hexagonal Lu3RhAl5 (space group P-62m) was studied in r2SCAN, where its volume equals 19.3 Å^3/atom.

Within r²SCAN+rVV10, orthorhombic Gd2FeC2Br (space group Amm2) is found to have a volume of 17.6 Å^3/atom.

cubic Ti6CuGe (space group Pm-3) was studied in r2SCAN, where its volume equals 15.6 Å^3/atom.

Within PBEsol, hexagonal ZrTiAl (space group P63/mmc) is found to have a volume of 18.1 Å^3/atom.

trigonal TiNbC (space group P3m1) was studied in PBEsol, where its volume equals 13.2 Å^3/atom.

VFeSb (space group F-43m) was studied in PET-OMat-S+D3(BJ) (machine-learned potential), where its volume equals 15.6 Å^3/atom.

tetragonal Mg2Rh3Al2 (space group I4/mmm) was studied in r2SCAN, where its volume equals 14.7 Å^3/atom.

Hf3Ti2Ga3H (space group P63/mcm) was studied in r2SCAN, where its volume equals 16.1 Å^3/atom.

Within RPBE, VWCP (space group R3m) is found to have a volume of 12.4 Å^3/atom.

body-centered cubic Nb was studied in PBEsol, where its volume equals 17.4 Å^3/atom. In experiments on Nb (Im-3m), the volume is 17.98 Å³/atom (diffraction).

Within r²SCAN+U, NbMoF6 (space group P4/mmm) is found to have a volume of 17.6 Å^3/atom.

rhombohedral SrZrN2 (space group R-3m) was studied in PBE, where its volume equals 14.7 Å^3/atom.

Within r2SCAN, hexagonal Nb2CuC (space group P63/mmc) is found to have a volume of 14.0 Å^3/atom.

Within r2SCAN, monoclinic NaSbO2 (space group Cc) is found to have a volume of 18.1 Å^3/atom.

Within LDA, tetragonal K2HCl (space group P4/mmm) is found to have a volume of 25.9 Å^3/atom.

Within r2SCAN, trigonal ScBe2Ge2 (space group P-3m1) is found to have a volume of 15.8 Å^3/atom.

Within rev-vdW-DF2, trigonal TaSiC2 (space group P3m1) is found to have a volume of 12.3 Å^3/atom.

Within PBEsol, cubic Cu (space group Fm-3m) is found to have a volume of 11.3 Å^3/atom. Experimentally, Cu (Fm-3m) has a volume of 11.83 Å³/atom (diffraction).

Within HSEsol, hexagonal LiBaSb (space group P-62m) is found to have a volume of 31.2 Å^3/atom. In the lab, LiBaSb (P63/mmc) shows a volume of 31.22 Å³/atom (293 K, diffraction).

Within LDA, cubic Mg4RhAu3 (space group Im-3m) is found to have a volume of 16.0 Å^3/atom.

monoclinic Mn2RuBr7 (space group C2/m) was studied in r²SCAN+U+rVV10, where its volume equals 26.9 Å^3/atom.

cubic LaIn3 (space group Pm-3m) was studied in MACE-MPA-0 (machine-learned potential), where its volume equals 27.5 Å^3/atom.

Within PBEsol, CaYGeH (space group P-6m2) is found to have a volume of 21.6 Å^3/atom.

Within r²SCAN+rVV10, monoclinic CsCu3Te2 (space group C2/m) is found to have a volume of 25.1 Å^3/atom.